Computed values

N12-SX run on CuSnF6 (P-1) finished: largest spin moment on one atom = 0.864 μB
r2SCAN run on trigonal VInSbF6 (P3, #143) finished: largest spin moment on one atom = 2.374 μB
HSE06 run on PdFeOTe (Pmmn), spins up-down-up-down finished: largest spin moment on one atom = 3.750 μB
optB86b-vdW run on tetragonal Np2Te5 (P42/nmc, #137) (remark: doubtful: the k-mesh, or the interpolation on it, may be too coarse) finished: largest spin moment on one atom = 3.529 μB
r2SCAN run on hexagonal CrPt3 (P63/mmc, #194), spins up-down-up-down finished: largest spin moment on one atom = 3.250 μB [experimental value: CrPt3 (Pm-3m): ordered moment = 2.88 μB (for Cr, polarized neutron diffraction)]
HSE12 run on Sr2NiO3Cl, film with its surfaces parallel to the (100) planes, about 8 Å thick, with Co for the outermost Ni finished: largest spin moment on one atom = 2.989 μB
v2-sregTM run on Li6CoO4 (P42/nmc) finished: largest spin moment on one atom = 2.519 μB
PBEsol+SOC run on CsErS2 (R-3m), +2.4% biaxial strain in the (0001) plane, other dimensions held finished: largest spin moment on one atom = 2.591 μB, largest orbital moment on one atom, in size = 3.983 μB
PBEsol run on monoclinic Cu4FeSi2S7 (C2, #5) (remark: not the ground state) finished: largest spin moment on one atom = 2.975 μB
HSE06 run on trigonal LaMnSbO6 (P312, #149), -1% biaxial strain in the (10-10) plane finished: largest spin moment on one atom = 2.747 μB, energy relative to the unstrained cell = 2.040 meV/atom, mean in-plane stress, positive in tension = -2.503 GPa
OFR2 run on L10 PtMn finished: largest spin moment on one atom = 3.723 μB [experimental value: ordered moment = 4.3 μB (for Mn, at room temperature)]
r2SCAN run on tetragonal CaVO2H (P4/mmm, #123) finished: largest spin moment on one atom = 1.622 μB
r2SCAN run on orthorhombic Ga2CrTeO8 (Cmmm, #65), +2.4% biaxial strain in the (001) plane finished: largest spin moment on one atom = 2.141 μB, mean in-plane stress, positive in tension = 8.425 GPa
v2-sregTM run on monoclinic K2PuCl6 (C2/m, #12) finished: largest spin moment on one atom = 4.267 μB
PBEsol+SOC run on ilmenite-type manganese metastannate (remark: not the ground state) finished: largest spin moment on one atom = 4.458 μB, largest orbital moment on one atom, in size = 0.000 μB
PBEsol run on CaCrCoC2 (I-4m2), spins up-up-down (remark: doubtful) finished: largest spin moment on one atom = 0.225 μB
r²SCAN+rVV10 run on rhombohedral CrNiF6 (R-3, #148), -1% biaxial strain in the (0001) plane finished: largest spin moment on one atom = 1.823 μB, energy relative to the unstrained cell = 0.491 meV/atom, mean in-plane stress, positive in tension = -0.721 GPa
PBEsol+SOC run on tetragonal FeTaO4 (iron(III) tantalate) (I-4m2, #119), -3.6% biaxial strain in the (001) plane finished: largest spin moment on one atom = 3.685 μB, largest orbital moment on one atom, in size = 0.024 μB [experimental value: unstrained FeTaO4 (P42/mnm): ordered moment = 2.96 μB (for Fe, 77 K)]
HSE06 run on tetragonal RuTiTaO6 (P42nm, #102), -1% biaxial strain in the (001) plane finished: largest spin moment on one atom = 0.852 μB
r2SCAN run on monoclinic MgMn2Sn2O5 (Cm, #8) (remark: not the ground state) finished: largest spin moment on one atom = 4.454 μB
r2SCAN run on monoclinic BaCrSeO6 (C2, #5) finished: largest spin moment on one atom = 2.000 μB
r²SCAN-L run on tetragonal Sr2MnO4 (I4/mmm, #139), +2.4% biaxial strain in the (100) plane (remark: not the ground state) finished: largest spin moment on one atom = 2.617 μB [experimental value: unstrained Sr2MnO4 (K2NiF4 type, I4/mmm): ordered moment = 2.42 μB (for Mn, along c, neutron diffraction)]
PBEsol run on cubic Sr2UNiO6 (Fm-3m, #225) finished: largest spin moment on one atom = 1.430 μB, shear modulus (Hill average) = 50.49 GPa, Young's modulus (Hill average) = 135.0 GPa, elastic constant C11 = 226.5 GPa, elastic constant C12 = 93.60 GPa, elastic constant C44 = 41.97 GPa
LDA run on cubic TiNi3 (Pm-3m, #221), on the lattice of TiIr3 finished: largest spin moment on one atom = 0.000 μB